DFT results

* Sr2Rh4Bi3 (Cmce): r²SCAN energy of formation -0.42 eV/atom
* strontium gallium niobium oxide Sr2GaNbO6 (I4/m), (101) face, half a layer of Ga termination above O, from the bulk band edges: HSE06 surface ionization energy 5.80 eV
* strontium calcium indium oxide SrCa2InO (P4/mmm): r²SCAN+rVV10 mean Bader basin volume (Sr) 19.9 Å³, mean Bader basin volume (Ca) 15.4 Å³, mean Bader basin volume (In) 54.2 Å³, mean Bader basin volume (O) 16.9 Å³
* ZrSi2 (Cmcm), dilute As solute: r²SCAN (remark: it replaces Si) heat of solution at saturation 0.75 eV, change of volume 3.7 Å³ per solute atom
* CuSbAs2 (I-42d), hole transport: r²SCAN + SOC (remark: The undoped crystal's own electrons and holes change the coefficient by 10 μV/K or more up to 10²⁰ per cm³ at 300 K, up to 10²⁰ at 600 K and up to 10²¹ at 900 K, and the second set's often at heavier doping and lower temperature too. Those values hang on the overlap, and on giving electrons and holes the same relaxation time. r2SCAN can close a real gap. HSE06 gives these bands no gap) Seebeck coefficient at 600 K (doping 1e+18 per cm³) 0 μV/K, Seebeck coefficient at 600 K (doping 1e+19 per cm³) 2 μV/K, Seebeck coefficient at 600 K (doping 1e+20 per cm³) 18 μV/K, Seebeck coefficient at 600 K (doping 1e+21 per cm³) 53 μV/K
* SbPS4 (P21/m): r²SCAN+rVV10 energy above hull 78 meV/atom, cohesive energy 3.35 eV/atom, density 3.12 g/cm³, formation energy with spin-orbit coupling -0.235 eV/atom
* HgCs2GeCl6 (Fm-3m): r²SCAN+rVV10 energy above hull 29 meV/atom, cohesive energy 2.96 eV/atom, density 4.30 g/cm³, formation energy with spin-orbit coupling -1.537 eV/atom
* manganese gold niobium sulfide MnAuNbS4 (P3m1): r²SCAN+rVV10 energy of formation -0.88 eV/atom
* La10OSe14 (I41/acd): B3LYP calculated least direct gap 2.84 eV
* RbCu2VS4 (Ama2): r²SCAN + SOC (remark: The undoped crystal's own electrons and holes change the coefficient by 10 μV/K or more up to 10¹⁸ per cm³ at 900 K, and the second set's often at heavier doping and lower temperature too. Those values hang on the gap, and on giving electrons and holes the same relaxation time. r2SCAN usually makes a gap too narrow) undoped Seebeck coefficient (600 K) 605 μV/K, undoped Seebeck coefficient (900 K) 467 μV/K
* W0.75Mo0.25S2/WSe2 heterobilayer: r²SCAN+rVV10 with HSE06 band edges (remark: this method failed a lab check: barrier for holes) hole barrier from the lower sheet into the upper 0.728 eV
* PbPd5Co2SeS (I4mm): r²SCAN density 10.32 g/cm³, energy above competing phases 154 meV/atom, cohesive energy 3.98 eV/atom, states at Fermi level 0.41 per eV per atom
* bismuth copper oxide BiCuO2 (P21/m), (001) face, O termination above Bi, from the bulk band edges: HSE06 surface ionization energy 5.03 eV
* Sc6CP2S3 (C2/m): r²SCAN field gradient Vzz (C) -0.48 ×10²¹ V/m², field gradient's asymmetry (C) 0.06, field gradient Vzz (P) -0.22 ×10²¹ V/m², field gradient's asymmetry (P) 0.49
* Ba-La-Ru compound BaLa3Ru (Pmmm): r²SCAN wavelength (dip in reflectance) 480 nm, reflectance (dip in reflectance) 49 %
* ferruccite (NaBF4), uniaxial strain ε = +2.4% along [001]: PBEsol volume 12.2 Å³/atom; vs lab value: unstrained NaBF4 (Cmcm): volume = 12.11 Å³/atom (diffraction)
* Na6S2O8IF (Fm-3m): r²SCAN volume 14.9 Å³/atom
* VOF3 (P21/c): r²SCAN+rVV10 electrons per atom (filled shells, V 3d) 2.7, band centre from the valence band top (filled shells, V 3d) -3.32 eV, electrons per atom (filled shells, O 2p) 4.5, band centre from the valence band top (filled shells, O 2p) -1.83 eV, electrons per atom (filled shells, F 2p) 5.4, band centre from the valence band top (filled shells, F 2p) -2.33 eV
* NbCrSi (Pnma): r²SCAN resistivity times mean free path along worst axis 57.1 ×10⁻¹⁶ Ω m²
* EuHf(PO4)2 (C2/m): r²SCAN field gradient Vzz (Eu) -12.8 ×10²¹ V/m², field gradient's asymmetry (Eu) 0.80, quadrupole coupling size (Eu) 278 MHz, highest NQR line (Eu) 76.1 MHz, field gradient Vzz (Hf) -19.4 ×10²¹ V/m², field gradient's asymmetry (Hf) 0.35
* Ni-Bi compound NiBi2 (P-3m1): r²SCAN+rVV10 states at Fermi level with spin-orbit coupling 0.55 per eV per atom
* amorphous Sc0.9Ta0.1O1.6 on top of 4H-SiC: r²SCAN with hybrid band edges (remark: a learned potential made the glass; this method failed a lab check: barrier for electrons) electron barrier 0.425 eV
* CrMn2Se3S (Cm): r²SCAN net moment 0.00 μB/atom
* platinum germanide Pt3Ge (I4/mcm): HSE06 + SOC undoped Seebeck coefficient (300 K) 50 μV/K, undoped Seebeck coefficient (600 K) 37 μV/K, undoped Seebeck coefficient (900 K) 23 μV/K